Q: What does HSE give for Co2VSi2 [I4/mmm] (remark: doubtful: a missing or small moment may come from starting with too little spin, or none)?
A: The bulk modulus B0 is 213 GPa.

Task: estimate the r²SCAN with HSE06 band edges result for a F-on-S substitution (F(S)) in ZnDy2S4 [Pnma] (site 4c at 0.07 0.25 0.74, in the growth that favours it most).
Answer: defect formation energy at mid-gap 0.80 eV

Q: What does HSE give for W4CuAgLa2O16 [P1]?
A: The calculated VBM–CBM gap is 3.0 eV.

Q: What does r²SCAN give for Sr2BiCuO6 [C2/m]?
A: The 6s orbital population per Bi atom (occupied states) is 1.0, the normalized first moment of the occupied Bi 6s projected density of states about the VBM is -8.99 eV, the 6p orbital population per Bi atom (occupied states) is 1.1, the normalized first moment of the occupied Bi 6p projected density of states about the VBM is -4.09 eV, the 3d orbital population per Cu atom (occupied states) is 9.0 and the normalized first moment of the occupied Cu 3d projected density of states about the VBM is -3.07 eV.

Task: estimate the r²SCAN result for 3R-silver aluminate (-1.5% uniaxial strain along [11-20]).
Answer: volume per atom 11 Å³/atom
In the lab, unstrained AgAlO2 (P63/mmc) shows a volume of 11.09 Å³/atom (diffraction).

Task: estimate the PBE0 result for Ga on Ge's site next to N on O's site in rutile GeO2 [P42/mnm] (remark: Ga_Ge–N_O(+4) may not be converged; the host may rearrange around N_O(+4)).
Answer: E_bind for (Ga(Ge)–N(O))^4+ formed from Ga(Ge)^0 + N(O)^4+ (positive if bound) 3.38 eV

Q: What does MS2 give for δ-yttrium(III) sulfide [P21/m]?
A: The volume per atom is 24 Å³/atom.
Experiment gives Y2S3 (P21/m) a volume of 23.57 Å³/atom (293 K, diffraction).

Q: What does r²SCAN give for the (001) surface of PbPdF4 [I4/mcm]?
A: The surface ionisation energy is 7.1 eV.

Q: What does r²SCAN give for AgPd6Sc [P4/mmm]?
A: The G-modulus is 48.3 GPa, the elastic modulus is 131 GPa, the Poisson's ratio ν is 0.36, the calculated density is 10.5 g cm⁻³, the bulk modulus under hydrostatic loading is 158 GPa and the universal elastic anisotropy index is 1.8.

Task: estimate the r²SCAN result for NbYCa2O6 [P21/c].
Answer: static k value 39
In the lab, Ca(Y0.5Nb0.5)O3 (alloy, orthorhombic Pbnm, Pnma) shows a static permittivity of 31 (ceramic, microwave frequency).

Task: estimate the r²SCAN result for Pt2MgB [P6222].
Answer: bulk modulus B0 166 GPa

Task: estimate the r²SCAN result for η-MgZn2 [P63/mmc].
Answer: magnetization M 0.0 μB/atom

Q: What does r²SCAN+U give for CsCoCl3·2H2O [Pcca]?
A: The energy offset ΔE to the next same-spin valence band is 0.00 eV.

Task: estimate the r²SCAN result for Y2AlSn [P21/m].
Answer: ρ × λ (worst axis) 62.6 ×10⁻¹⁶ Ω m²

Task: estimate the r²SCAN with spin–orbit coupling result for Ba4AsPO [Cmcm] (remark: The undoped crystal's own electrons and holes change the coefficient by 10 μV/K or more up to 10¹⁸ per cm³ at 900 K, and the second set's often at heavier doping and lower temperature too. Those values hang on the gap, and on giving electrons and holes the same relaxation time. r2SCAN usually makes a gap too narrow. HSE06 gives these bands a gap of 1.19 eV).
Answer: electrical conductivity per relaxation time σ/τ of the undoped material at 600 K 0.00055 ×10¹⁸ per Ω m s and electrical conductivity per relaxation time σ/τ of the undoped material at 900 K 0.022 ×10¹⁸ per Ω m s

Q: What does evGW0@PBEsol give for Ca2PbBr6 [C2/m] (+1.2% biaxial strain in the (001) plane)?
A: The calculated VBM–CBM gap is 5.0 eV.

Task: estimate the GGA-PBEsol result for Sn3Pb3Si2 [P3m1].
Answer: wavenumber of the lowest-lying optical phonon at the Brillouin zone centre (negative if imaginary) 17.81 cm⁻¹

Q: What does HSE give for a Sr-on-Zr substitution adjacent to an Y-on-Zr substitution (Sr(Zr)–Y(Zr)) in monoclinic zirconium dioxide [P21/c]?
A: The E_bind for EF at midgap (positive if bound) is -0.29 eV and the E_bind for EF at the CBM (positive if bound) is -0.29 eV.

Task: estimate the HSE06 with spin–orbit coupling result for the CdTe0.3125S0.6875/CdS0.1875Se0.5Te0.3125 heterojunction, coherently strained to (001)-oriented CdS0.625Te0.375.
Answer: conduction band offset of CdS0.1875Se0.5Te0.3125 with respect to CdTe0.3125S0.6875 -0.030 eV, valence band offset of CdTe0.3125S0.6875 with respect to CdS0.1875Se0.5Te0.3125 -0.066 eV, calculated Eg(CdS0.6875Te0.3125) 1.297 eV and calculated Eg(CdS0.1875Se0.5Te0.3125) 1.202 eV

Task: estimate the r²SCAN+rVV10 result for amorphous Si57Ca22Al21 oxynitride with 21% N (remark: a learned potential made the glass).
Answer: mass density (ρ) 2.77 g cm⁻³

Task: estimate the r²SCAN result for Sr2LiSiO4F [P21/m] (at 300 K).
Answer: phonon thermal conductivity along the a axis 1.2 W/m·K, lattice thermal conductivity κl in the b direction 1.6 W/m·K and κL along c 1.4 W/m·K

Task: estimate the r²SCAN+U result for NiZnF6 [R-3].
Answer: bulk modulus B0 48 GPa

Task: estimate the GFN1-xTB (tight binding) result for SnGe8Si3 [P3m1].
Answer: elastic constant C44 23.74 GPa, isotropic Poisson ratio (VRH) 0.324, Vickers hardness predicted by an empirical model 4.161 GPa, longitudinal wave velocity of the polycrystalline aggregate 4.873 km/s, vt (polycrystal) 2.487 km/s and Debye temperature ΘD from the average sound velocity 286.2 K

Task: estimate the r²SCAN result for Pd4Mn3Mg [Fmmm].
Answer: main component Vzz of the EFG tensor at Mg -0.30 ×10²¹ V/m², EFG asymmetry (Mg) 0.45, magnitude of the Mg quadrupole coupling constant 1.42 MHz, highest pure quadrupole resonance frequency of magnesium 0.411 MHz, main component Vzz of the EFG tensor at Pd 4.30 ×10²¹ V/m² and EFG asymmetry (Pd) 0.02

Q: What does GGA-PBEsol give for AlAg2BO4 [I-4] (remark: doubtful)?
A: The directionally averaged hole effective mass (harmonic mean) is 3.617 mₑ.

Q: What does r²SCAN+rVV10 give for MgB [R-3m]?
A: The first moment of the normalized magnesium partial phonon density of states is 251 cm⁻¹ and the first moment of the normalized boron partial phonon density of states is 594 cm⁻¹.

Q: What does r²SCAN+rVV10 give for UCr2Tl2Se6 [C2/m]?
A: The 6s orbital population per Tl atom (occupied states) is 1.9, the normalized first moment of the occupied Tl 6s projected density of states about the VBM is -5.22 eV, the 6p orbital population per Tl atom (occupied states) is 1.0, the 3d orbital population per Cr atom (occupied states) is 4.7, the normalized first moment of the occupied Cr 3d projected density of states about the VBM is -2.51 eV and the 6d orbital population per U atom (occupied states) is 2.4.

Task: estimate the r²SCAN+rVV10 result for a-GeAsSe (atomic ratio Ge:As:Se = 22:47:31) (remark: a learned potential made the glass).
Answer: Born effective charge averaged over As atoms 0.18 e, Born effective charge averaged over Ge atoms 1.99 e and Born effective charge averaged over Se atoms -1.66 e

Q: What does r²SCAN give for ZrGe3 [Cmcm]?
A: The ΔHf is -0.4 eV/atom.

Q: What does r²SCAN give for Cu2CdMnS4 [I-42m]?
A: The main component Vzz of the EFG tensor at Cu is -0.33 ×10²¹ V/m², the EFG asymmetry (Cu) is 0.00, the magnitude of the Cu quadrupole coupling constant is 1.77 MHz, the highest pure quadrupole resonance frequency of copper is 0.885 MHz, the main component Vzz of the EFG tensor at Cd is 1.21 ×10²¹ V/m² and the EFG asymmetry (Cd) is 0.00.

Task: estimate the r²SCAN result for V5W2Mo5 [C2/m].
Answer: volume per atom 15 Å³/atom

Q: What does optB88-vdW give for AlNaSi [P-6m2]?
A: The wavenumber of the lowest-lying optical phonon at the Brillouin zone centre (negative if imaginary) is 117.3 cm⁻¹.